Formula, Space group, Case, Method, Remark, Result, measured
yttrium sulfide (YS2), #14, 300 K, DFT (r2SCAN), -, lattice thermal conductivity κL in the a direction 2.7 W m⁻¹ K⁻¹; b-axis lattice thermal conductivity 3.1 W m⁻¹ K⁻¹; lattice thermal conductivity κl in the c direction 2.8 W m⁻¹ K⁻¹, -
Mg4NiO5, C2/m, at 600 K, r2SCAN+U, -, κL 12 W m⁻¹ K⁻¹; isotopically pure κph 12 W m⁻¹ K⁻¹; polycrystalline lattice thermal conductivity (100 nm grain size) 8.1 W m⁻¹ K⁻¹; thermal diffusivity of the lattice 2.8 mm²/s; volumetric heat capacity at constant volume 4.15 MJ/(m³ K); Cv-weighted anharmonic phonon linewidth as % of frequency 2.2, -
calcium zinc antimonide (CaZn2Sb2), #164, 300 K, r2SCAN+rVV10, -, lattice thermal conductivity κL in the a direction 4.1 W m⁻¹ K⁻¹; b-axis lattice thermal conductivity 4.1 W m⁻¹ K⁻¹; lattice thermal conductivity κl in the c direction 1.6 W m⁻¹ K⁻¹, "thermal conductivity 2.5 W/(m K) (polycrystal, 302 K, less the electrons' part)"
As1 Er1 Se1, #62, 600 K, DFT (r2SCAN), "metallic, and in good metals electrons carry most of the heat; the lattice part leaves out scattering by electrons, so may be too high", lattice thermal conductivity κL in the a direction 1.3 W m⁻¹ K⁻¹; b-axis lattice thermal conductivity 3.6 W m⁻¹ K⁻¹; lattice thermal conductivity κl in the c direction 3.2 W m⁻¹ K⁻¹, -
MnInO3, P63cm, at 300 K, r2SCAN+U, -, lattice thermal conductivity κL in the a direction 5.0 W m⁻¹ K⁻¹; b-axis lattice thermal conductivity 5.0 W m⁻¹ K⁻¹; lattice thermal conductivity κl in the c direction 7.6 W m⁻¹ K⁻¹, -
CoFeS2, Aem2, at 600 K, r2SCAN+rVV10, -, κL 3.8 W m⁻¹ K⁻¹; isotopically pure κph 3.8 W m⁻¹ K⁻¹; polycrystalline lattice thermal conductivity (100 nm grain size) 2.9 W m⁻¹ K⁻¹; thermal diffusivity of the lattice 1.7 mm²/s; volumetric heat capacity at constant volume 2.28 MJ/(m³ K); Cv-weighted anharmonic phonon linewidth as % of frequency 4.1, -
copper oxide (Cu2O), #141, 300 K, DFT (r2SCAN), -, κL 2.5 W m⁻¹ K⁻¹; isotopically pure κph 2.5 W m⁻¹ K⁻¹; polycrystalline lattice thermal conductivity (100 nm grain size) 2.3 W m⁻¹ K⁻¹; thermal diffusivity of the lattice 0.83 mm²/s; volumetric heat capacity at constant volume 3.06 MJ/(m³ K); Cv-weighted anharmonic phonon linewidth as % of frequency 7.6, "Cu2O (cuprite, Pn-3m): thermal conductivity 5.58 W/(m K) (299 K)"
Zn4MnS5, P3m1, at 300 K, DFT (r2SCAN), -, κL 19 W m⁻¹ K⁻¹; isotopically pure κph 20 W m⁻¹ K⁻¹; polycrystalline lattice thermal conductivity (100 nm grain size) 7.0 W m⁻¹ K⁻¹; thermal diffusivity of the lattice 10 mm²/s; volumetric heat capacity at constant volume 1.88 MJ/(m³ K); Cv-weighted anharmonic phonon linewidth as % of frequency 1.8, -
scandium aluminum oxide (ScAlO3), #148, 600 K, DFT (r2SCAN), -, lattice thermal conductivity κL in the a direction 7.3 W m⁻¹ K⁻¹; b-axis lattice thermal conductivity 7.3 W m⁻¹ K⁻¹; lattice thermal conductivity κl in the c direction 7.4 W m⁻¹ K⁻¹, -
zinc tantalum oxide (ZnTa2O6), #150, 300 K, DFT (r2SCAN), -, lattice thermal conductivity κL in the a direction 4.5 W m⁻¹ K⁻¹; b-axis lattice thermal conductivity 4.5 W m⁻¹ K⁻¹; lattice thermal conductivity κl in the c direction 6.1 W m⁻¹ K⁻¹, -
calcium scandium niobium oxide (Ca2ScNbO6), #14, 300 K, DFT (r2SCAN), -, κL 5.0 W m⁻¹ K⁻¹; isotopically pure κph 5.0 W m⁻¹ K⁻¹; polycrystalline lattice thermal conductivity (100 nm grain size) 3.8 W m⁻¹ K⁻¹; thermal diffusivity of the lattice 1.9 mm²/s; volumetric heat capacity at constant volume 2.68 MJ/(m³ K); Cv-weighted anharmonic phonon linewidth as % of frequency 2.4, -
ZrSi2, Cmcm, at 600 K, DFT (r2SCAN), "metallic, and in good metals electrons carry most of the heat; by r2SCAN, their part is 43 W/(m K) at 300 K; the lattice part leaves out scattering by electrons, so may be too high", κL 11 W m⁻¹ K⁻¹; isotopically pure κph 11 W m⁻¹ K⁻¹; polycrystalline lattice thermal conductivity (100 nm grain size) 7.7 W m⁻¹ K⁻¹; thermal diffusivity of the lattice 4.5 mm²/s; volumetric heat capacity at constant volume 2.39 MJ/(m³ K); Cv-weighted anharmonic phonon linewidth as % of frequency 1.4, -
calcium zinc molybdenum oxide (Ca2ZnMoO6), #146, 300 K, DFT (r2SCAN), -, lattice thermal conductivity κL in the a direction 3.0 W m⁻¹ K⁻¹; b-axis lattice thermal conductivity 3.0 W m⁻¹ K⁻¹; lattice thermal conductivity κl in the c direction 2.8 W m⁻¹ K⁻¹, -
F4 La2 S2 Sr1, #139, 300 K, DFT (r2SCAN), -, κL 3.8 W m⁻¹ K⁻¹; isotopically pure κph 3.8 W m⁻¹ K⁻¹; polycrystalline lattice thermal conductivity (100 nm grain size) 2.8 W m⁻¹ K⁻¹; thermal diffusivity of the lattice 1.8 mm²/s; volumetric heat capacity at constant volume 2.09 MJ/(m³ K); Cv-weighted anharmonic phonon linewidth as % of frequency 4.1, -
terbium indium oxide (TbInO3), #185, 300 K, DFT (r2SCAN), -, κL 13 W m⁻¹ K⁻¹; isotopically pure κph 13 W m⁻¹ K⁻¹; polycrystalline lattice thermal conductivity (100 nm grain size) 5.9 W m⁻¹ K⁻¹; thermal diffusivity of the lattice 5.5 mm²/s; volumetric heat capacity at constant volume 2.37 MJ/(m³ K); Cv-weighted anharmonic phonon linewidth as % of frequency 1.8, -
manganese tantalum selenide (MnTa2Se4), #12, 300 K, DFT (r2SCAN), "metallic, and in good metals electrons carry most of the heat; the lattice part leaves out scattering by electrons, so may be too high", lattice thermal conductivity κL in the a direction 2.0 W m⁻¹ K⁻¹; b-axis lattice thermal conductivity 4.3 W m⁻¹ K⁻¹; lattice thermal conductivity κl in the c direction 3.4 W m⁻¹ K⁻¹, -
2H-CuAlO2, #194, 300 K, DFT (r2SCAN), -, κL 64 W m⁻¹ K⁻¹; isotopically pure κph 65 W m⁻¹ K⁻¹; polycrystalline lattice thermal conductivity (100 nm grain size) 31 W m⁻¹ K⁻¹; thermal diffusivity of the lattice 22 mm²/s; volumetric heat capacity at constant volume 2.95 MJ/(m³ K); Cv-weighted anharmonic phonon linewidth as % of frequency 1.4, "CuAlO2 (delafossite, R-3m): thermal conductivity 3.5 W/(m K) (298 K)"
potassium lithium aluminum hydride (K2LiAlH6), #166, 300 K, DFT (r2SCAN), -, lattice thermal conductivity κL in the a direction 5.1 W m⁻¹ K⁻¹; b-axis lattice thermal conductivity 5.1 W m⁻¹ K⁻¹; lattice thermal conductivity κl in the c direction 4.5 W m⁻¹ K⁻¹, -
B2 Ba1 Ge1 S6, #1, 300 K, DFT (r2SCAN), -, lattice thermal conductivity κL in the a direction 3.7 W m⁻¹ K⁻¹; b-axis lattice thermal conductivity 3.2 W m⁻¹ K⁻¹; lattice thermal conductivity κl in the c direction 3.2 W m⁻¹ K⁻¹, -
copper zinc titanium sulfide (Cu2ZnTiS4), #121, 300 K, DFT (r2SCAN), -, κL 6.2 W m⁻¹ K⁻¹; isotopically pure κph 6.3 W m⁻¹ K⁻¹; polycrystalline lattice thermal conductivity (100 nm grain size) 2.9 W m⁻¹ K⁻¹; thermal diffusivity of the lattice 3.1 mm²/s; volumetric heat capacity at constant volume 1.98 MJ/(m³ K); Cv-weighted anharmonic phonon linewidth as % of frequency 2.4, -
Ag1 S1 Sb1, #62, 300 K, r2SCAN+rVV10, -, lattice thermal conductivity κL in the a direction 0.38 W m⁻¹ K⁻¹; b-axis lattice thermal conductivity 0.90 W m⁻¹ K⁻¹; lattice thermal conductivity κl in the c direction 0.39 W m⁻¹ K⁻¹, -
Ba4 P2 S1, #227, 300 K, r2SCAN+rVV10, -, κL 2.3 W m⁻¹ K⁻¹; isotopically pure κph 2.3 W m⁻¹ K⁻¹; polycrystalline lattice thermal conductivity (100 nm grain size) 1.7 W m⁻¹ K⁻¹; thermal diffusivity of the lattice 2.3 mm²/s; volumetric heat capacity at constant volume 0.96 MJ/(m³ K); Cv-weighted anharmonic phonon linewidth as % of frequency 2.7, -
As1 Bi1 Co1 O5, #2, 600 K, r2SCAN+U, -, lattice thermal conductivity κL in the a direction 1.9 W m⁻¹ K⁻¹; b-axis lattice thermal conductivity 1.6 W m⁻¹ K⁻¹; lattice thermal conductivity κl in the c direction 2.0 W m⁻¹ K⁻¹, -
strontium cobalt vanadium oxide (SrCo2V2O8), #110, 300 K, r2SCAN+U, -, κL 1.7 W m⁻¹ K⁻¹; isotopically pure κph 1.7 W m⁻¹ K⁻¹; polycrystalline lattice thermal conductivity (100 nm grain size) 1.5 W m⁻¹ K⁻¹; thermal diffusivity of the lattice 0.66 mm²/s; volumetric heat capacity at constant volume 2.57 MJ/(m³ K); Cv-weighted anharmonic phonon linewidth as % of frequency 3.2, -